Li8Sb3 (Immm) by PBEsol with the coupling to phonons -> electronic heat capacity coefficient γel 10.05 mJ/(mol K²)
K3TaS4 (Pnma) by hybrid DFT (HSE06) -> theoretical E_gap 3.73 eV
NSbTh (I4/mmm) by DFT (r2SCAN) -> theoretical E_gap 0.00 eV
α-uranic oxide (P-3m1) by DFT (r2SCAN) -> theoretical smallest direct gap 2.21 eV [lab value: UO3 (P21): band gap = 2.17 eV (experimental value quoted from Idriss)]